Simulation summary

Cd4ZnSeTe4 (I-4m2) was studied in PET-MAD-S 1.6+D3(BJ) (machine-learned potential), where its GH equals 15.09 GPa, its VRH Young's modulus equals 40.56 GPa, its c11 equals 67.39 GPa, its c12 equals 24.26 GPa, its c13 equals 37.46 GPa and its c33 equals 56.58 GPa. Within r2SCAN meta-GGA, WFe3 (Fm-3m) is found to have a computed band gap including spin-orbit coupling of 0.00 eV. Within r2SCAN meta-GGA, HoCuAs2 (P4/nmm) is found to have a holmium 5d density of states at the Fermi energy per eV per holmium atom of 0.13, a copper 3d density of states at the Fermi energy per eV per copper atom of 0.096, an arsenic 4s density of states at the Fermi energy per eV per arsenic atom of 0.023 and an arsenic 4p density of states at the Fermi energy per eV per arsenic atom of 0.23. Within r2SCAN with HSE06 band edges, copper in an interstitial position (Cu_i) in beta-gallia (C2/m) is found to have a (2+/3+) defect level above the top of the valence band of 0.28 eV, a (2+/3+) defect level below the bottom of the conduction band of 3.90 eV, a (+/2+) defect level above the top of the valence band of 1.28 eV, a (+/2+) defect level below the bottom of the conduction band of 2.90 eV and a (0/+) defect level below the bottom of the conduction band of 0.03 eV. Within HSE06 hybrid DFT, cadmium diphosphide (CdP2) (I4122) is found to have a computed smallest direct gap of 2.188 eV. In experiments on CdP2 (P43212), the band gap is 2.02 eV (single crystal, 293 K). Mobile holes (h⁺) in BaTa2O3(AsO4)2 (R-3m) was studied in HSE06 + SOC, where its Seebeck coefficient S at T = 600 K and doping concentration 1e+18 cm⁻³ equals 796 uV/K, its Seebeck coefficient S at T = 600 K and doping concentration 1e+19 cm⁻³ equals 598 uV/K, its Seebeck coefficient S at T = 600 K and doping concentration 1e+20 cm⁻³ equals 399 uV/K and its Seebeck coefficient S at T = 600 K and doping concentration 1e+21 cm⁻³ equals 201 uV/K. defect chalcopyrite zinc selenogallate was studied in AFQMC on cohesion (against r2SCAN), where its AFQMC correction to the cohesive energy equals 0.07 eV atom⁻¹. Within r2SCAN + SOC, FeAgZn4 (P4/mmm) is found to have a total spin magnetisation (μ₀M_spin) of 0.37 T.